NaReO4 in I41/a by DFT-HSE06 → theoretical minimum direct band gap 5.05 eV
ordered CoI0.5Br2.5 in Fdd2, No. 43 by DFT-HSE06 → theoretical minimum direct band gap 2.21 eV, bandgap calculated with spin–orbit coupling (SOC) 1.95 eV
TlSnIrBr6 in R3 by DFT-HSE06 → theoretical minimum direct band gap 2.79 eV
KPbCoO4 in P2/c by DFT-HSE06 → theoretical minimum direct band gap 3.01 eV
Rb2AgBiCl6 (rubidium silver bismuth chloride) in Fm-3m, No. 225 by HSE06+D3 → theoretical minimum direct band gap 3.87 eV, ρ 3.86 g/cm3, ΔE vs. competing phases 39 meV/atom
L21 HfFe2Si by DFT-r2SCAN → theoretical minimum direct band gap 0.81 eV
TcO3F in P21/c by DFT-HSE06 → theoretical minimum direct band gap 4.33 eV
CdIBr in P3m1, No. 156 by DFT-PBE → theoretical minimum direct band gap 2.28 eV
olivine-type SnMg2S4 by r2SCANh → theoretical minimum direct band gap 3.35 eV, bandgap calculated with spin–orbit coupling (SOC) 3.33 eV, ρ 3.22 g/cm3, ΔE vs. competing phases 5 meV/atom [lab value: band gap 2.05 eV (orthorhombic, approximate), density 3.237 g/cm³ (orthorhombic, single crystal, calculated from X-ray cell)]
WCdBa2O6 in I4/m, No. 87 by DFT-HSE06 → theoretical minimum direct band gap 4.84 eV, ρ 7.61 g/cm3, ΔE vs. competing phases -29 meV/atom
Au3Br2 in Cmcm, No. 63 by DFT-HSE06 → theoretical minimum direct band gap 2.45 eV
alpha-diiron trioxide by r2SCAN+U → theoretical minimum direct band gap 2.46 eV [lab value: smallest direct gap 2.58 eV (corundum, photoelectrochemical spectral response)]
Ca2PCl in R-3m, No. 166 by DFT-HSE06 → theoretical minimum direct band gap 2.55 eV
Cu4LiBr5 in Imm2, No. 44 by DFT-HSE06 → theoretical minimum direct band gap 2.55 eV
HgCsCl3 in P3_121, No. 152 by DFT-HSE06 → theoretical minimum direct band gap 2.69 eV
PdSeS in Cc by DFT-HSE06 → theoretical minimum direct band gap 1.94 eV [lab value: PdSeS (alloy, Pbca): band gap 0.65 eV]
Na2ZnS2 in P-4m2 by DFT-HSE06 → theoretical minimum direct band gap 2.86 eV, ρ 2.97 g/cm3, ΔE vs. competing phases 71 meV/atom
ScTlS2 in R-3m, No. 166 by DFT-HSE06 → theoretical minimum direct band gap 2.56 eV
Bi3Mg3SrLi in R3m, No. 160 by HSEsol → theoretical minimum direct band gap 1.09 eV, ρ 5.68 g/cm3
Cs2AgAuCl6 in C2221 by DFT-HSE06 → theoretical minimum direct band gap 2.93 eV
KLiBeF4 in P63 by DFT-HSE06 → theoretical minimum direct band gap 9.37 eV
Ti2Li10Si3O15 in Cmc2_1, No. 36 by DFT-HSE06 → theoretical minimum direct band gap 5.66 eV
RbCdN3O6 in R3, No. 146 by DFT-HSE06 → theoretical minimum direct band gap 4.30 eV, ρ 3.49 g/cm3
VTiLi2O4 in P2/m, No. 10 by r2SCAN+U → theoretical minimum direct band gap 0.56 eV
FeSCl in Pca2_1, No. 29 by r2SCAN+rVV10 → theoretical minimum direct band gap 1.01 eV
TlLiCs2Cl6 in Fm-3m, No. 225 by DFT-HSE06 → theoretical minimum direct band gap 2.88 eV
TiNaRbTe3 in Cmcm, No. 63 by DFT-HSE06 → theoretical minimum direct band gap 1.33 eV
ordered Ba0.5Ca0.5Fe2O4 in P-31m, No. 162 by r2SCAN+U → theoretical minimum direct band gap 3.65 eV
CrAcO3 in Pm-3m, No. 221 by DFT-HSE06 → theoretical minimum direct band gap 4.53 eV
YOBr (yttrium oxide bromide) in P4/nmm, No. 129 by DFT-HSE06 → theoretical minimum direct band gap 5.69 eV
AgRbSiP2 in Cccm, No. 66 by DFT-HSE06 → theoretical minimum direct band gap 1.23 eV
CsLiWO4 (lithium cesium tungstate) in C222_1, No. 20 by DFT-HSE06 → theoretical minimum direct band gap 6.16 eV